Simulation summary

Ac₂MgThO₆ (P2₁/c, monoclinic) / r²SCAN / total magnetic moment per atom: 0.00 μB per atom
AlAsCl₆ (P3̄, trigonal) / HSE06 / calculated smallest valence-to-conduction band separation at the same k-point: 5.10 eV
HfTe2 (P-3m1), sheet, 3 layers / LDA / cleaving energy: 0.32 J m⁻²
RhCuAl₂ (Fm3̄m, cubic) / PBE / D(E) averaged from about 0.2 eV below to about 0.2 eV above EF: 0.352 states/eV per atom / Fermi-surface average of vF: 8.455 10⁵ m/s
KNaCaSn (F4̄3m, cubic) / HSE06 / calculated E_gap: 1.10 eV
Ba₄AuHgSb₂ (P4/mmm, tetragonal) / r2SCAN+rVV10 / mass per unit volume: 7.00 g/cm^3 / signed distance to the hull of all other phases (positive above): 56 meV/atom / crystal binding energy relative to isolated atoms: 3.41 eV atom⁻¹ / Fermi-level density of states: 0.71 per eV per atom
Li₂BaSrBi₂ (P6̄m2, hexagonal) / r2SCAN+rVV10, averaged at 300 K / average effective mass of holes: 0.26 m_e
Sn3O2(OH)2 (P-421c) / HSE06 / calculated smallest valence-to-conduction band separation at the same k-point: 3.03 eV
Ge₂ICl₇ (Cm, monoclinic) / an optimally tuned hybrid (PBE-based, with a spin-orbit correction) / calculated Eg,dir − Eg,fund (OT hybrid functional): 0.06 eV
TaNSe (P2₁3, cubic) / HSE06 / calculated smallest valence-to-conduction band separation at the same k-point: 2.67 eV
Li₄Sr₃Ti₂N₆ (C2/m, monoclinic) / an independent-particle absorption spectrum (r2SCAN, shifted to HSE06's gap) / Δn at 589 nm: 0.161 / refractive index at 589 nm: 2.42 / calculated absorption onset relative to the band gap: 0.24 eV
Cr₇WO₁₂ (R3̄, rhombohedral) / r2SCAN+U / largest atomic magnetic moment: 2.47 μ_B / magnetization: 0.00 T / energy change from FM to the most stable non-FM ordering: -117 meV per magnetic atom
copper monosulfide (R3̄m, rhombohedral) / PBEsol / mass per unit volume: 4.77 g/cm^3 / Fermi-level density of states: 0.56 per eV per atom; vs experiment: CuS (hexagonal, P63/mmc): density 4.68 g/cm³ (293 K)
FrCo2F7 (P4/mmm) / r2SCAN+U / atomic volume: 15.6 A^3/atom
ThBi₂Te (Cmcm, orthorhombic) / rev-vdW-DF2 / total magnetic moment per atom: 0.00 μB per atom
FeF2 (C2/m), transition: Curie / r2SCAN+U+rVV10 fit to orders / Curie-Weiss temperature from energy mapping: -81 K / magnon band width W_mag (fit to spin configurations): 16 meV / spin stiffness D (fit to magnetic orderings): 80 meV Å²; vs experiment: FeF2 (P42/mnm): highest magnon energy 9.79 meV (by inelastic neutron scattering); FeF2 (rutile, P42/mnm): Curie-Weiss temperature -117 K (Curie-Weiss fit above about 100 K)
rocksalt calcium selenide / PBEsol / low-frequency dielectric constant: 12.0; vs experiment: static permittivity 7.8
ScPt₂Al (P6₃/mmc, hexagonal) / r2SCAN, for the best-conducting or the mean polarisation (remark: above a zero of ε1 at 2.22 eV that is too damped to count) / lowest plasmon energy for the most conductive or the average polarisation: 12.83 eV
GeSi₃C₃Sn (Cm, monoclinic), neutral silicon-on-germanium antisite defect, 32-atom host supercell / r²SCAN / D(E) averaged from about 0.4 eV below to about 0.4 eV above EF: 0.066 states/eV per atom
AlMoO₄ (P1̄, triclinic) / r2SCAN+U / total magnetic moment per atom: 0.00 μB per atom
Rb₂Fe₄O₇ (P3̄1m, trigonal) / r²SCAN / calculated smallest valence-to-conduction band separation at the same k-point: 1.45 eV
WNbC₂ (P6̄m2, hexagonal) / PBEsol / calculated E_gap: 0.00 eV
NaFePd₂O₆ (C2/m, monoclinic), compare: mixture / LDA / V_LDA: 11.58 A^3/atom / E_form calculated within the LDA: -1.084 eV atom⁻¹ / maximum atomic moment m_max within the LDA: 1.07 μ_B
Li7P5 (P-43m) / LAK / total magnetic moment per atom: 0.00 μB per atom